Calculated properties

Within r²SCAN+rVV10, Cs3In2I7 (space group I4/mmm) is found to have a mean atomic volume of 46.7 Å^3/atom.

ZnGa2GeN4 (space group Pmn21) was studied in r²SCAN+rVV10, where its mean atomic volume equals 11.3 Å^3/atom.

BaPdGe3 (space group I4mm) ([110] axis strained uniaxially by -2%) was studied in r²SCAN+D3(BJ)-ATM, where its mean atomic volume equals 21.3 Å^3/atom.

Within r2SCAN meta-GGA, Pt2Zn (space group C2/m) is found to have a mean atomic volume of 14.7 Å^3/atom.

Within r2SCAN meta-GGA, PtAg4 (space group I4/m) is found to have a mean atomic volume of 16.8 Å^3/atom.

Na2Tb3Mg2B4 (space group P-3m1) was studied in r²SCAN+rVV10, where its mean atomic volume equals 19.4 Å^3/atom.

CaTiGe2O7 (space group C2) was studied in rigid-ion Morse (force field), where its mean atomic volume equals 12.7 Å^3/atom.

tetragonal Ba2MgSi2O7 was studied in r2SCAN meta-GGA, where its mean atomic volume equals 15.2 Å^3/atom.

Ti2Co3Ga (space group P-3m1) was studied in r2SCAN meta-GGA, where its mean atomic volume equals 12.6 Å^3/atom.

beta-Lu2Si2O7 was studied in WC, where its mean atomic volume equals 12.5 Å^3/atom. In experiments on it, the volume is 12.51 Å³/atom (293 K, diffraction).

Nb2VN3 (space group P63/mmc) was studied in r2SCAN meta-GGA, where its mean atomic volume equals 10.2 Å^3/atom.

Within r2SCAN meta-GGA, Pt4Bi3SbSe4 (space group Cm) is found to have a mean atomic volume of 23.5 Å^3/atom.

Within PET-OMAD-S (machine-learned potential), La2Ir3CuGa4 (space group P-4m2) (biaxial ε∥ = +1%, (110) plane) is found to have a mean atomic volume of 18.4 Å^3/atom.

AlB2-type CaGa2 (space group P6/mmm) was studied in r2SCAN meta-GGA, where its mean atomic volume equals 22.8 Å^3/atom.

Li2SbTe (space group Amm2) was studied in GGA-PBEsol, where its mean atomic volume equals 24.0 Å^3/atom.

TlYSiS4 (space group P21/m) was studied in r²SCAN+rVV10, where its mean atomic volume equals 24.0 Å^3/atom.

Sc2FeRh5B2 (space group P4/mbm) was studied in r2SCAN meta-GGA, where its mean atomic volume equals 13.1 Å^3/atom. Experiment gives it a volume of 13.13 Å³/atom (diffraction).

Ta2CuAl (space group I4/mmm) was studied in r2SCAN meta-GGA, where its mean atomic volume equals 15.6 Å^3/atom.

Within r2SCAN meta-GGA, L11 PtCu (space group R-3m) is found to have a mean atomic volume of 13.6 Å^3/atom.

Within LAK, MgRuNiAl (space group F-43m) is found to have a mean atomic volume of 13.5 Å^3/atom.

PdSnTe3 (space group P21/m) was studied in r²SCAN+rVV10, where its mean atomic volume equals 29.1 Å^3/atom.

Within r²SCAN+rVV10, K3SrCd2Cl9 (space group P-3m1) is found to have a mean atomic volume of 30.1 Å^3/atom.

Within r²SCAN+rVV10, La3MoS6 (space group Pmc21) is found to have a mean atomic volume of 22.5 Å^3/atom.

Ga9Sb2IO20F4 (space group C2/m) was studied in optB86b-vdW, where its mean atomic volume equals 10.8 Å^3/atom.

Within r²SCAN+rVV10, Rb2Pb2S3 (space group C2/c) is found to have a mean atomic volume of 31.9 Å^3/atom.

Within r²SCAN+D3(BJ), YSeF (space group P-6m2) is found to have a mean atomic volume of 18.0 Å^3/atom. When YSeF (Pnma) is measured, the volume is 21.28 Å³/atom (diffraction).

Within PET-OMat-S (machine-learned potential), InAl2PAs2 (space group I-4m2) (under 3 GPa) is found to have a mean atomic volume of 23.4 Å^3/atom.

Within r²SCAN+U+rVV10, RbFeBr3 (space group C2/c) is found to have a mean atomic volume of 29.7 Å^3/atom.

Within vdW-DF2, Pt4S3SeTe4 (space group P3m1) is found to have a mean atomic volume of 25.8 Å^3/atom.

Within r2SCAN meta-GGA, PoAlGaSe4 (space group I-4) is found to have a mean atomic volume of 27.7 Å^3/atom.

B2 YAu (space group Pm-3m) was studied in revPBE+D3, where its mean atomic volume equals 22.2 Å^3/atom. Experiment gives it a volume of 22.54 Å³/atom (diffraction).

Within GGA-PBEsol, Ir2Rh2Zn2AlIn (space group P-42m) is found to have a mean atomic volume of 14.1 Å^3/atom.